DFT results

Within r2SCAN+rVV10, Bi4S2Se in R-3m is found to have an average volume per atom of 29.1 Å^3/atom.
Within PBEsol, As2In3Sb in Immm (+2% biaxial strain in the (001) plane) is found to have an average volume per atom of 24.7 Å^3/atom.
Within r2SCAN+rVV10, Bi31Ca16O64Sb in Cm is found to have an average volume per atom of 16.9 Å^3/atom.
Within r²SCAN, Ca2Co2CuO5 in Amm2 (-1% biaxial strain in the (001) plane) is found to have an average volume per atom of 11.6 Å^3/atom.
Al2GePa in P4/mmm was studied in r²SCAN, where its average volume per atom equals 19.5 Å^3/atom.
Within r2SCAN+D4+SOC, Mg4S2SeTe in Cm is found to have an average volume per atom of 25.8 Å^3/atom.
AlCs2F6Rb in Fm-3m was studied in PBEsol, where its average volume per atom equals 18.2 Å^3/atom.
Au2Mg4Ni in R-3m was studied in r²SCAN, where its average volume per atom equals 18.0 Å^3/atom.
Bi3Br7S in P3m1 was studied in r2SCAN+rVV10, where its average volume per atom equals 33.3 Å^3/atom.
Within r2SCAN+U+rVV10, FeOCl in Pmmn is found to have an average volume per atom of 16.4 Å^3/atom. Measurements on FeOCl (Pmmn) find a volume of 16.47 Å³/atom (diffraction).
AgAuY in P4/mmm was studied in r²SCAN, where its average volume per atom equals 21.0 Å^3/atom.
Within PBEsol, Ru2Ge in P63/mmc is found to have an average volume per atom of 13.7 Å^3/atom.